DFT results

## Ca₂CuAl (Amm2, orthorhombic)
r²SCAN results
states at the Fermi level per eV per atom of its element (Ca 3d): 0.56
states at the Fermi level per eV per atom of its element (Cu 3d): 0.089
states at the Fermi level per eV per atom of its element (Al 3p): 0.86

## Mn₄(C₂O₄)(PO₄)₂·2H₂O (P2₁/c, monoclinic)
r²SCAN+U+rVV10 results
elastic constant (C46): -11.4 GPa

## Cs₃Sb₂Br₉ (P3̄m1, trigonal)
HSE06+D3 results
volume: 36.1 Å³/atom
lab value: volume 37.80 Å³/atom (diffraction)

## BaNi₃Ge₂ (P6₃/mmc, hexagonal)
r²SCAN+rVV10 results
density of states within about 0.4 eV of the Fermi level: 0.609 states/eV per atom